First-principles data

| Formula | Symmetry | System | Theory | Result | expt. |
|---|---|---|---|---|---|
| Hf2TiSi2 | P4/mbm | - | r2SCAN | largest atomic moment 0.66 μB; magnetisation 0.00 T; size of the spin polarisation at Fermi level 0.00 %; lead of parallel spins over the best other order -29 meV per magnetic atom | - |
| lanthanum diarsenide(1 0 -2) slab | P2_1/c | As-terminated, with LaAs beneath, from the bulk band edges | HSE06 | surface electron affinity 4.10 eV | - |
| Mg2TiSn | P4/mmm | - | r2SCAN | interband ε2 (3 eV) 19; interband ε2 (5 eV) 11 | - |
| β-HgS | F-43m | - | r2SCAN | volume 26.1 Å³ per atom | volume 25.05 Å³/atom (diffraction) |